First-principles data

## LiP2 in C2/m, no. 12
DFT-r2SCAN results
volume: 18.3 Å³/atom

## LiSClO3 in P1, no. 1
DFT-r2SCAN results
shear modulus: 4.2 GPa
Young's modulus: 10 GPa

## CsLiPb2Cl6 in P4/mmm
DFT-PBE results
mean electron mass: 0.33 m_e

## PtLa in Pm-3m, no. 221
r²SCAN+rVV10 results
net moment: 0.00 μB/atom

## KMnHO in Cmce
DFT-HSE06 results
calculated least direct gap: 3.12 eV

## SrK6O4 in P-43m, no. 215
DFT-r2SCAN results
net moment: 0.00 μB/atom

## AlSb in F-43m, no. 216, -1.5% uniaxial strain along [001]
DFT-PBEsol results
bulk modulus: 55 GPa
experiment: unstrained AlSb (zincblende, F-43m): bulk modulus = 58.2 GPa

## La2Br in P-3m1, no. 164
r²SCAN+rVV10 results
largest atomic moment: 0.27 μB
magnetisation: 0.08 T
size of the spin polarisation at Fermi level: 11 %
lead of parallel spins over the best other order: 14.2 meV per magnetic atom

## ordered Ta0.5Nb0.5B2 in P6/mmm, no. 191
DFT-r2SCAN results
density: 9.57 g/cm³
energy above competing phases: 32 meV/atom
cohesive energy: 7.25 eV/atom
states at Fermi level: 0.32 per eV per atom

## TiOsSi in Pnma, no spin
DFT-r2SCAN results
bulk modulus: 225 GPa

## B20 CoGe in P213, neutral Co vacancy, 32-atom cell, Co-rich
DFT-PBE results
defect formation energy: 0.57 eV

## lonsdaleite Si, at 8 GPa
SCC-DFTB (tight binding) results
hole mass (harmonic mean over directions): 0.261 m_e
experiment: Si (phase not stated) at ambient pressure: hole mass = 0.16 m_e (lowest hole mass)

## CsSb2Se4 in P-1, no. 2
DFT-HSE06 results
calculated band gap: 1.74 eV

## NbKI3 in C2/m, no. 12
r²SCAN+rVV10 results
energy of formation: -0.92 eV/atom

## TlSbP2Se6 in P21
HSE06 with spin-orbit coupling results
band gap with spin-orbit coupling in HSE06: 1.93 eV
spin splitting at the valence edge in HSE06: 28 meV
Rashba coefficient of the valence edge in HSE06: 0.22 eV Å
share of the valence edge's spins on one axis in HSE06: 97 %
overall share of the valence edge's spins on one axis in HSE06: 97 %
spin splitting at the conduction edge in HSE06: 158 meV
experiment: band gap = 1.68 eV (powder, diffuse reflectance)

## Cr3K2As3 in Pm, no. 6
DFT-r2SCAN results
volume: 24.1 Å³/atom